[DFT-LDA] Sr8Ir4CoCu3 (R3m): density of electronic states g(E) within roughly 0.4 eV on either side of the Fermi level = 0.696 states/eV per atom, spin polarization P close to the Fermi level = -16.72 %, largest atomic spin magnetic moment = 0.888 μB
[DFT (r2SCAN)] La2ZnN2 (I4/mmm): g(E_F) = 0.34 per eV per atom
[r2SCAN+rVV10] rhombohedral uranyl fluoride (0001) with a cubic germanium telluride (111) overlayer: work of separation W_sep = 0.34 J m-2, closest atomic contact across the interface = 2.79 angstrom, interface dipole potential = -1.78 eV
[HSE06+SOC] pseudowollastonite-type SrGeO3 (C2/c), holes: peak relaxation-time-normalized power factor at 300 K = 9.2 ×10¹⁰ W/(m K² s)
[r2SCAN+rVV10] Li2BaSiSe4 (I-42m): mean atomic volume = 25 Å^3/atom
[r2SCAN+U] FePtSnO6 (P42nm): stiffness matrix element C11 = 257 GPa, stiffness matrix element C12 = 198 GPa, stiffness matrix element C13 = 159 GPa, stiffness matrix element C33 = 422 GPa, stiffness matrix element C44 = 90.1 GPa, stiffness matrix element C66 = 178 GPa
[hybrid DFT (HSE06)] W (P6/mmm): mean atomic volume = 16 Å^3/atom [experiment: W (Im-3m): volume 15.85 Å³/atom (298 K, diffraction)]
[DFT (r2SCAN)] Ti5TaCo6 (Cmmm): ΔH_f = -0.4 eV/atom
[GFN1-xTB (tight binding)] ordered In0.5Ga0.25Al0.25N (Imm2): mean atomic volume = 15 Å^3/atom
[r2SCAN+rVV10 with HSE06 band edges] tetragonal TiAlN2 (001) [rock salt (100)] on a wolframite-type indium niobate (110) substrate (remark: this method failed a lab check: a barrier's change between two metals on one substrate): electron Schottky barrier = 1.18 eV, hole Schottky barrier = 3.69 eV
[r2SCAN+rVV10] C6H10N6O4 (P-1): energy separation between the two highest valence bands = 0.17 eV
[DFT (r2SCAN)] CaNiZn (C2/m): nearest-neighbour Ni–Ni distance = 2.39 angstrom, closest Ni–Zn contact distance = 2.42 angstrom, closest Ca–Ni contact distance = 2.78 angstrom
[r2SCAN+rVV10] BiInS (C2/m): mean atomic volume = 30 Å^3/atom
[DFT (r2SCAN)] Ag5Au5Ga2 (C2/m): V_zz at the Ga nucleus = 1.65 ×10²¹ V/m², gallium electric field gradient (EFG) asymmetry parameter = 0.50, size of the Ga NMR quadrupolar coupling C_Q = 6.81 MHz, Ga NQR frequency ν_NQR (highest line) = 3.55 MHz
[r2SCAN+SOC] NbFeRuPt (Pmmm): orbital magnetic moment of platinum with spins along the b axis = 0.013 μB
[DFT (r2SCAN)] Mg3ZrPt4 (Pmma): total DOS at the Fermi energy calculated with SOC = 0.25 per eV per atom, cohesive energy including spin-orbit coupling = 4.86 eV/atom
[DFT (r2SCAN)] ordered SrS0.25Se0.75 (P2/c), v_Sr[0] (next to 2 S and 4 Se), 32 atoms per supercell (remark: doubtful: the moment doesn't fit the electron count, so bands are partly filled on this k-mesh): net μ_spin per cell = 1.666 μB, largest atomic spin magnetic moment = 0.280 μB
[DFT (r2SCAN)] MgHfPdIn (F-43m): reflectance at a wavelength of 450 nm = 35 %, reflectance at a wavelength of 550 nm = 39 %, reflectance at a wavelength of 633 nm = 46 %, reflectance at a wavelength of 650 nm = 48 %
[r2SCAN+rVV10 with HSE06 band edges] monolayer PtS2 on Pb(100) (remark: this method failed a lab check: a barrier's change between two contacts, against spectra): electron Schottky barrier = 0.717 eV, hole Schottky barrier = 1.933 eV
[hybrid DFT (HSE06)] cubic CeO2, Ru_i: zero-phonon line (ZPL) for hole capture at q = +3 = 2.09 eV, relaxation energy E_rel (hole capture, initial charge +3) = 1.53 eV, mean phonon energy E_ph for capture of a hole by the +3 charge state = 39 meV, lower bound on the HR factor for hole capture at charge +3 = 39.3, ΔE_b (classical, nonradiative hole capture, q = +3) = 0.05 eV
[DFT-LDA] MoReS4 (P-6m2): mean atomic volume = 17 Å^3/atom
[DFT (r2SCAN)] YAu2 (I4/mmm): average Bader volume per Y atom = 14.2 Å^3, average Bader volume per Au atom = 24.2 Å^3
[r2SCAN+rVV10] KV2Mo2O8(AsO4) (P212121), (100) surface: specific surface energy = 0.6 J m-2
[DFT (r2SCAN)] Mg3NbCo8 (P3m1): spontaneous magnetization = 0.91 T, Fermi-level spin polarization = -47 %